Formula	Symmetry	Case	Method	Remark	Volume [Å³/atom]	measured
As1 Cl1 Se1	C2/m	-	optB88-vdW	-	25.3	-
Al2 As5 Ga5 Sb2	R3m	-	MACE-MPA-0 (machine-learned potential)	-	25.3	-
Co1 K2 N6 Na1 O12	Fm-3	-	r²SCAN+U	-	12.0	-
D022 VPd3	-	+1% equibiaxial strain in (001)	HSE	doubtful: the run may have ended in a false, metastable or unconverged electronic or spin state	14.9	unstrained VPd3 (I4/mmm): volume = 14.34 Å³/atom (diffraction)
CsPd2H	Fd-3m	-	r²SCAN	-	18.9	-
Al1 Pd12 Zr3	P4/mmm	-	r²SCAN	-	15.6	-
HgCd3O4	Pm-3m	-	r²SCAN	-	13.4	-
Pr2RuOsP2O2	P-4m2	-	r²SCAN	-	17.1	-
La2 Sb1	I4/mmm	+2.4% equibiaxial strain in (001)	GGA-PBEsol	-	32.4	unstrained La2 Sb1 (I4/mmm): volume = 32.32 Å³/atom (diffraction)
Al1 B1 V1	Cmcm	-	HSE	-	10.7	-
Bi1 In7	Fm-3m	-	r²SCAN	-	27.4	-
CsTl2OCl	P4/mbm	-	GAM	-	33.5	-
ScZr15Si16	Cm	-	r²SCAN	-	17.7	-
B4 Se7 Sr1	Pmn21	-	r²SCAN	-	19.3	-
K2 S3	Cmc21	-	GGA-PBEsol	-	25.9	volume = 27.08 Å³/atom (diffraction)
Am2 Ce1 N3	Immm	-	r²SCAN	-	15.9	-